Simulation summary

Q: What does PET-MAD-S 1.6+D3(BJ) (machine-learned potential) give for stannite SnHgCu2Se4 [I-42m]?
A: The volume is 24.3 Å³/atom.
Experimentally, it has a volume of 24.25 Å³/atom (diffraction).

Task: estimate the DFT-r2SCAN result for MgCu6La4S10 [P-1].
Answer: bulk modulus 79 GPa

Task: estimate the DFT-r2SCAN result for ZnCu2O4 [R3m].
Answer: product of resistivity and electron mean free path along the least favourable axis 686 ×10⁻¹⁶ Ω m²

Q: What does r2SCAN with HSE06 band edges give for a carbon-on-nitrogen substitution (CN) in AlZnON [Pmc2_1]?
A: The no-phonon line energy for hole trapping by the defect in charge state -1 is 1.85 eV, the relaxation energy for hole capture in charge state -1 is 0.62 eV, the mean phonon energy Eph for capture of a hole by the -1 charge state is 62 meV, the Huang–Rhys factor (lower bound) for hole capture in the -1 charge state is 10.0, the classical activation barrier to radiationless hole capture at a centre of charge -1 is 0.60 eV and the PL band maximum ħω_max for radiative capture of a VBM hole in charge state -1 is 1.22 eV.